Measured properties

composition, source, unit cell volume [Å³]
"ScTa(PbO3)2 (Fm-3m, 40 atoms per cell, powder X-ray diffraction)", lab-measured, 538.6